{"formula": "MgHf", "sg": "#166", "xc": "r²SCAN", "average partial charge on magnesium by Bader partitioning [e]": 0.58, "average partial charge on hafnium by Bader partitioning [e]": -0.58}
{"formula": "BaZn", "sg": "P63/mmc", "case": "(10-10) surface, 12.0 Å film", "xc": "r²SCAN", "work function φ [eV]": 2.53}
{"formula": "NiPd2Pt", "sg": "P4/mmm", "xc": "r²SCAN", "R at λ = 450 nm [%]": 66, "R at λ = 550 nm [%]": 74, "R at λ = 633 nm [%]": 74, "R at λ = 650 nm [%]": 75}
{"formula": "RbNa4Ag3F12", "sg": "#204", "xc": "r²SCAN", "first-neighbor distance r(Ag–F) [Å]": 2.03, "first-neighbor distance r(Na–F) [Å]": 2.26, "first-neighbor distance r(Rb–F) [Å]": 3.02}
{"formula": "chalcopyrite silver aluminum sulfide", "case": "hole transport", "xc": "r²SCAN + spin-orbit coupling", "thermoelectric power at 300 K and a carrier density of 1e+18 cm⁻³ [μV K⁻¹]": 749, "thermoelectric power at 300 K and a carrier density of 1e+19 cm⁻³ [μV K⁻¹]": 551, "thermoelectric power at 300 K and a carrier density of 1e+20 cm⁻³ [μV K⁻¹]": 354, "thermoelectric power at 300 K and a carrier density of 1e+21 cm⁻³ [μV K⁻¹]": 166}
{"formula": "Y3GaC", "sg": "#221", "xc": "r²SCAN", "R at λ = 450 nm [%]": 54, "R at λ = 550 nm [%]": 45, "R at λ = 633 nm [%]": 45, "R at λ = 650 nm [%]": 46}
{"formula": "Bi3TiO7", "sg": "#20", "xc": "r²SCAN", "occupation n_2p per O atom": 4.9, "centroid of the occupied O 2p PDOS (EF = 0) [eV]": -2.99}
{"formula": "Y8Se3S4", "sg": "#12", "xc": "r²SCAN", "ε2 at 0.5 eV excluding the intraband (Drude) term": 77, "ε2 at 0.75 eV excluding the intraband (Drude) term": 43, "ε2 at 1 eV excluding the intraband (Drude) term": 35, "ε2 at 1.25 eV excluding the intraband (Drude) term": 26, "ε2 at 1.5 eV excluding the intraband (Drude) term": 15, "ε2 at 2 eV excluding the intraband (Drude) term": 6.9}
{"formula": "Cs2PdI2Cl2", "sg": "#25", "xc": "r²SCAN", "Eg (r2SCAN, no SOC) [eV]": 1.44}
{"formula": "NpAm6O12", "sg": "#148", "xc": "r²SCAN", "V/N [Å3/atom]": 15.1}
{"formula": "Li5TaO5", "sg": "C2/m", "case": "N on O's site, site 2d at 0 0.5 0.5", "xc": "HSE06", "(+/0) donor level above the valence band [eV]": 1.29, "(+/0) donor level below the conduction band [eV]": 4.08, "(0/-) acceptor level above the valence band [eV]": 1.73, "(0/-) acceptor level below the conduction band [eV]": 3.63}
{"formula": "NaGeAsO5", "sg": "#15", "xc": "r²SCAN + spin-orbit coupling", "electronic band gap at the r2SCAN+SOC level [eV]": 2.66}
{"formula": "mercury(II) hydroxide fluoride (Hg(OH)F)", "sg": "#19", "xc": "r²SCAN", "stiffness matrix element C11 [GPa]": 69.7, "stiffness matrix element C12 [GPa]": 34.2, "stiffness matrix element C13 [GPa]": 38.9, "stiffness matrix element C22 [GPa]": 47.2, "stiffness matrix element C23 [GPa]": 31.3, "stiffness matrix element C33 [GPa]": 105}
{"formula": "hafnium trisulfide (HfS3)", "sg": "#11", "case": "(10-1) facet, S-terminated, with 2 S beneath", "xc": "r²SCAN+rVV10", "E − E_VBM of occupied surface states [eV]": 0.12, "isotropic surface stress f (tensile positive) [N/m]": 0.3}
{"formula": "La3CuGeS7", "sg": "P63", "experimental value": "band gap = 2.57 eV", "xc": "r²SCAN", "calculated Eg^dir [eV]": 2.175}
{"formula": "NaCl-type lutetium bismuthide", "case": "mobile electrons", "xc": "HSE06 + spin-orbit coupling", "(PF/τ)_max (300 K) [×10¹⁰ W/(m K² s)]": 1.1, "(PF/τ)_max (600 K) [×10¹⁰ W/(m K² s)]": 4.4, "(PF/τ)_max (900 K) [×10¹⁰ W/(m K² s)]": 9.8}
{"formula": "C19H18OS", "sg": "#2", "xc": "r²SCAN+rVV10 shifted to the HSE06 gap", "refractive index at 589 nm for light polarized at 45° to b": 1.62, "index of refraction at 589 nm for light polarized 41° from the c-axis": 2.01, "refractive index at 589 nm for light polarized at 43° to a": 2.32}
{"formula": "Sc3RuGa2", "sg": "#123", "xc": "r²SCAN", "stiffness matrix element C11 [GPa]": 177, "stiffness matrix element C12 [GPa]": 70.1, "stiffness matrix element C13 [GPa]": 76.2, "stiffness matrix element C33 [GPa]": 139, "stiffness matrix element C44 [GPa]": 77.2, "stiffness matrix element C66 [GPa]": 75.7}
{"formula": "RbCdClF2", "sg": "#99", "xc": "r²SCAN", "effective mass of electrons in the (001) plane [m₀]": 0.48, "electron effective mass me* along the c direction [m₀]": 0.42}
{"formula": "KAuI4", "sg": "P21/c", "xc": "r²SCAN+rVV10", "bulk modulus B0 [GPa]": 15}
{"formula": "CuFe5O8", "sg": "#13", "experimental value": "Cu0.5Fe2.5O4 (alloy, Fd-3m): saturation moment per atom = 0.7 μB (saturation magnetization at 10 K)", "xc": "HSE06", "maximum local moment m_max [μ_B]": 3.99, "magnetization [T]": 0.00, "FM stabilisation energy against the most favourable competing order [meV per magnetic atom]": -184}
{"formula": "magnesium orthostannate (Mg2SnO4)", "sg": "#164", "xc": "r²SCAN+D3(BJ)-ATM", "calculated Eg^dir [eV]": 2.709}
{"formula": "PbNb(PO4)2", "sg": "#12", "xc": "r²SCAN", "occupation n_6s per Pb atom": 1.9, "occupied Pb 6s band centre relative to the VBM [eV]": -7.64, "occupation n_6p per Pb atom": 0.7, "occupied Pb 6p band centre relative to the VBM [eV]": -6.03, "occupation n_4d per Nb atom": 2.8, "occupied Nb 4d band centre relative to the VBM [eV]": -5.15}
{"formula": "CsRb3Cr2O8", "sg": "P-3m1", "xc": "r²SCAN", "effective mass of electrons in the (001) plane [m₀]": 6.3, "electron effective mass me* along the c direction [m₀]": 7.2}
{"formula": "CaMg2Ni2", "sg": "#139", "xc": "r²SCAN", "occupation n_3d per Ni atom": 9.1, "centroid of the occupied Ni 3d PDOS (EF = 0) [eV]": -1.48}
{"formula": "BaCa2Mg", "sg": "#139", "xc": "r²SCAN", "ε2 at 3 eV excluding the intraband (Drude) term": 4.6, "ε2 at 5 eV excluding the intraband (Drude) term": 3.0}
{"formula": "alpha-silver gallium oxide", "sg": "#166", "case": "O vacancy (VO)", "xc": "HSE06", "remark": "further charges may be stable", "(2+/+) double donor level above the valence band [eV]": 0.94, "(2+/+) double donor level below the conduction band [eV]": 1.08, "(+/0) donor level above the valence band [eV]": 1.39, "(+/0) donor level below the conduction band [eV]": 0.63}
{"formula": "beta-brass (CuZn)", "sg": "Pm-3m", "experimental value": "shear modulus = 36.9 GPa (298 K, Hill average of single-crystal elastic constants, ultrasonic), Poisson's ratio = 0.356 (298 K, adiabatic, Hill average of single-crystal elastic constants, ultrasonic), C11 = 129.1 GPa (experiment), C12 = 109.6 GPa (0 K, ultrasonic pulse-echo down to 4.2 K); CuZn (bcc): Young's modulus = 98.067 GPa (polycrystal)", "xc": "vdW-DF2", "shear modulus of a randomly oriented polycrystal [GPa]": 17.2, "effective isotropic Young modulus Y [GPa]": 48.2, "polycrystalline Poisson's ratio ν": 0.398, "elastic stiffness constant C11 [GPa]": 80.4, "elastic stiffness constant C12 [GPa]": 77.4, "elastic stiffness constant C13 [GPa]": 77.4}
{"formula": "Ba2GeP2", "sg": "#14", "case": "(11-1) facet", "xc": "r²SCAN", "surface energy [J/m2]": 0.50}
{"formula": "Sc3SbGa4O12", "sg": "#3", "xc": "MACE-MPA-0+D3(BJ) (machine-learned potential)", "remark": "doubtful: the cell and its end members may not have kept one structure", "mixing enthalpy with respect to Pcca ScGaO3 and Pcca SbGaO3 [meV per atom]": 9.862}
{"formula": "VTaCN", "sg": "#157", "xc": "rev-vdW-DF2", "N(E) within ~0.4 eV of EF [states/eV per atom]": 0.462}
{"formula": "CaAg2As2", "sg": "#139", "xc": "r²SCAN", "ε2 at 0.5 eV excluding the intraband (Drude) term": 43, "ε2 at 0.75 eV excluding the intraband (Drude) term": 19, "ε2 at 1 eV excluding the intraband (Drude) term": 14, "ε2 at 1.25 eV excluding the intraband (Drude) term": 15, "ε2 at 1.5 eV excluding the intraband (Drude) term": 14, "ε2 at 2 eV excluding the intraband (Drude) term": 13}